First-principles data

| Formula | Space group | System | Method | Result | observed |
|---|---|---|---|---|---|
| MnRu₃ | Pmmn, #59 | double counting: fixed, bands: pbesol, kelvin: 600 | PBEsol+DMFT at 600 K with a fixed double counting, paramagnetic | paramagnet's gap by DMFT 0.0 eV; mass enhancement by DMFT 1.61; electronic heat capacity coefficient γ by DMFT, per formula unit 14.6 mJ/(mol K²); paramagnet's largest lasting local moment along one axis by DMFT 1.03 μB; largest instantaneous local moment along one axis by DMFT 2.44 μB | - |
| Cr2MnC | Pnma | double counting: fixed, bands: pbesol, kelvin: 600 | PBEsol+DMFT at 600 K with a fixed double counting, paramagnetic | paramagnet's gap by DMFT 0.0 eV; mass enhancement by DMFT 1.85; electronic heat capacity coefficient γ by DMFT, per formula unit 22.4 mJ/(mol K²); lasting local moment by DMFT 1.09 μB; instantaneous local moment by DMFT 2.29 μB | - |
| CaCoN | P4₂/mmc, #131 | double counting: following, bands: pbesol, kelvin: 600 | PBEsol+DMFT at 600 K, paramagnetic | paramagnet's gap by DMFT 0.0 eV; paramagnet's largest lasting local moment along one axis by DMFT 1.58 μB; largest instantaneous local moment along one axis by DMFT 1.89 μB | - |
| ScTiVN3 | P3m1 | double counting: fixed, bands: r2scan, kelvin: 600 | r2SCAN+DMFT at 600 K with a fixed double counting, paramagnetic | paramagnet's gap by DMFT 0.0 eV; paramagnet's largest lasting local moment along one axis by DMFT 0.55 μB; largest instantaneous local moment along one axis by DMFT 1.85 μB | - |
| Sc3PtAl3Si2 | P-62m | - | r2SCAN+DMFT at 600 K with a fixed double counting, paramagnetic | paramagnet's gap by DMFT 0.0 eV; mass enhancement by DMFT 1.00; largest instantaneous local moment along one axis by DMFT 0.88 μB; paramagnet's largest lasting local moment along one axis by DMFT 0.00 μB | - |
| Z-phase CrTaN | - | double counting: following, bands: r2scan, kelvin: 600 | r2SCAN+DMFT at 600 K, paramagnetic | paramagnet's gap by DMFT 0.0 eV; mass enhancement by DMFT 1.15; electronic heat capacity coefficient γ by DMFT, per formula unit 2.4 mJ/(mol K²); lasting local moment by DMFT 0.10 μB; instantaneous local moment by DMFT 1.81 μB | - |
| Ti15FeC16 | Im-3m | double counting: fixed, bands: pbesol, kelvin: 600 | PBEsol+DMFT at 600 K with a fixed double counting, paramagnetic | paramagnet's gap by DMFT 0.0 eV; mass enhancement by DMFT 1.83; electronic heat capacity coefficient γ by DMFT, per formula unit 70.7 mJ/(mol K²); paramagnet's largest lasting local moment along one axis by DMFT 1.23 μB; largest instantaneous local moment along one axis by DMFT 1.98 μB | - |
| TcMn₂C | Pnma, #62 | double counting: fixed, bands: pbesol, kelvin: 600 | PBEsol+DMFT at 600 K with a fixed double counting, paramagnetic | paramagnet's gap by DMFT 0.0 eV; mass enhancement by DMFT 2.66; electronic heat capacity coefficient γ by DMFT, per formula unit 28.4 mJ/(mol K²); paramagnet's largest lasting local moment along one axis by DMFT 1.46 μB; largest instantaneous local moment along one axis by DMFT 2.49 μB | - |
| Ti₂ReIr | P4/mmm, #123 | - | r2SCAN+DMFT at 600 K with a fixed double counting, paramagnetic | paramagnet's gap by DMFT 0.0 eV; mass enhancement by DMFT 1.05; electronic heat capacity coefficient γ by DMFT, per formula unit 2.5 mJ/(mol K²); largest instantaneous local moment along one axis by DMFT 1.54 μB; paramagnet's largest lasting local moment along one axis by DMFT 0.05 μB | - |
| Mg3NbFeCo | F-43m | double counting: fixed, bands: r2scan, kelvin: 600 | r2SCAN+DMFT at 600 K with a fixed double counting, paramagnetic | paramagnet's gap by DMFT 0.0 eV; paramagnet's largest lasting local moment along one axis by DMFT 0.68 μB; largest instantaneous local moment along one axis by DMFT 1.89 μB | - |
| Mn22GaB6 | Fm-3m | double counting: fixed, bands: r2scan, kelvin: 600 | r2SCAN+DMFT at 600 K with a fixed double counting, paramagnetic | paramagnet's gap by DMFT 0.0 eV; instantaneous local moment by DMFT 2.52 μB | - |
| chromium diselenide | P3̄m1, #164 | double counting: fixed, kelvin: 600 | PBEsol+DMFT at 600 K with a fixed double counting, paramagnetic | paramagnet's gap by DMFT 0.0 eV; paramagnet's largest lasting local moment along one axis by DMFT 2.70 μB; largest instantaneous local moment along one axis by DMFT 3.11 μB | CrSe2 (1H (trigonal prismatic) monolayer, P63/mmc): band gap 0.75 eV (monolayer, film, nanostructure, scanning tunneling spectroscopy) |
| ZrTiCr₂Mn₂ | Imm2, #44 | double counting: fixed, bands: pbesol, kelvin: 600 | PBEsol+DMFT at 600 K with a fixed double counting, paramagnetic | paramagnet's gap by DMFT 0.0 eV; mass enhancement by DMFT 1.67; electronic heat capacity coefficient γ by DMFT, per formula unit 28.0 mJ/(mol K²); paramagnet's largest lasting local moment along one axis by DMFT 0.81 μB; largest instantaneous local moment along one axis by DMFT 2.28 μB | - |
| Pd9Te | Cmmm | u: 9.0, double counting: fixed, bands: pbesol, kelvin: 600 | PBEsol+DMFT at 600 K with U = 9 eV and a fixed double counting, paramagnetic | paramagnet's gap by DMFT 0.0 eV; mass enhancement by DMFT 1.38; electronic heat capacity coefficient γ by DMFT, per formula unit 33.4 mJ/(mol K²); paramagnet's largest lasting local moment along one axis by DMFT 0.15 μB; largest instantaneous local moment along one axis by DMFT 0.72 μB | - |
| ScCoPd₂ | P4/mmm, #123 | double counting: fixed, bands: pbesol, kelvin: 600 | PBEsol+DMFT at 600 K with a fixed double counting, paramagnetic | paramagnet's gap by DMFT 0.0 eV; paramagnet's largest lasting local moment along one axis by DMFT 1.45 μB; largest instantaneous local moment along one axis by DMFT 1.75 μB | - |
| ZrCo₄Cd | F4̄3m, #216 | double counting: fixed, bands: pbesol, kelvin: 600 | PBEsol+DMFT at 600 K with a fixed double counting, paramagnetic | paramagnet's gap by DMFT 0.0 eV; mass enhancement by DMFT 1.78; electronic heat capacity coefficient γ by DMFT, per formula unit 49.1 mJ/(mol K²); paramagnet's largest lasting local moment along one axis by DMFT 0.49 μB; largest instantaneous local moment along one axis by DMFT 1.51 μB | - |
| thiospinel copper thiochromite | - | double counting: fixed, kelvin: 600 | PBEsol+DMFT at 600 K with a fixed double counting, paramagnetic | paramagnet's gap by DMFT 0.0 eV; paramagnet's largest lasting local moment along one axis by DMFT 3.00 μB; largest instantaneous local moment along one axis by DMFT 3.24 μB | CuCr2S4 (spinel, Fd-3m): band gap 0 eV (metallic, no gap) |
| cobalt digermanide | Cmce, #64 | double counting: fixed, bands: pbesol, kelvin: 600 | PBEsol+DMFT at 600 K with a fixed double counting, paramagnetic | paramagnet's gap by DMFT 0.0 eV; mass enhancement by DMFT 1.20; electronic heat capacity coefficient γ by DMFT, per formula unit 3.3 mJ/(mol K²); paramagnet's largest lasting local moment along one axis by DMFT 0.10 μB; largest instantaneous local moment along one axis by DMFT 1.35 μB | CoGe2 (phase not stated): band gap 0 eV (metallic, no gap) |
| Co₄Ni₈CuZn₃ | Pm3̄m, #221 | double counting: fixed, kelvin: 600 | PBEsol+DMFT at 600 K with a fixed double counting, paramagnetic | paramagnet's gap by DMFT 0.0 eV; paramagnet's largest lasting local moment along one axis by DMFT 1.70 μB; largest instantaneous local moment along one axis by DMFT 1.88 μB | - |
| TiTa5C6 | C2/m | - | r2SCAN+DMFT at 600 K with a fixed double counting, paramagnetic | paramagnet's gap by DMFT 0.0 eV; mass enhancement by DMFT 1.02; electronic heat capacity coefficient γ by DMFT, per formula unit 9.1 mJ/(mol K²); largest instantaneous local moment along one axis by DMFT 1.49 μB; paramagnet's largest lasting local moment along one axis by DMFT 0.04 μB | - |
| V₂Pd₅Cu | Cmmm, #65 | double counting: fixed, bands: pbesol, kelvin: 600 | PBEsol+DMFT at 600 K with a fixed double counting, paramagnetic | paramagnet's gap by DMFT 0.0 eV; mass enhancement by DMFT 2.01; electronic heat capacity coefficient γ by DMFT, per formula unit 35.5 mJ/(mol K²); paramagnet's largest lasting local moment along one axis by DMFT 1.38 μB; largest instantaneous local moment along one axis by DMFT 2.33 μB | - |
| NiPd6In | Fm-3m | double counting: fixed, bands: r2scan, kelvin: 600 | r2SCAN+DMFT at 600 K with a fixed double counting, paramagnetic | paramagnet's gap by DMFT 0.0 eV; paramagnet's largest lasting local moment along one axis by DMFT 0.72 μB; largest instantaneous local moment along one axis by DMFT 1.04 μB | - |
| CoCu₈ | P3̄m1, #164 | double counting: fixed, bands: pbesol, kelvin: 600 | PBEsol+DMFT at 600 K with a fixed double counting, paramagnetic | paramagnet's gap by DMFT 0.0 eV; mass enhancement by DMFT 2.09; electronic heat capacity coefficient γ by DMFT, per formula unit 32.0 mJ/(mol K²); paramagnet's largest lasting local moment along one axis by DMFT 0.93 μB; largest instantaneous local moment along one axis by DMFT 1.63 μB | - |
| Mn₃CoB₄ | Pm, #6 | - | PBEsol+DMFT at 600 K with a fixed double counting, paramagnetic | paramagnet's gap by DMFT 0.0 eV; mass enhancement by DMFT 2.77; electronic heat capacity coefficient γ by DMFT, per formula unit 63.0 mJ/(mol K²); largest instantaneous local moment along one axis by DMFT 2.30 μB; paramagnet's largest lasting local moment along one axis by DMFT 1.36 μB | - |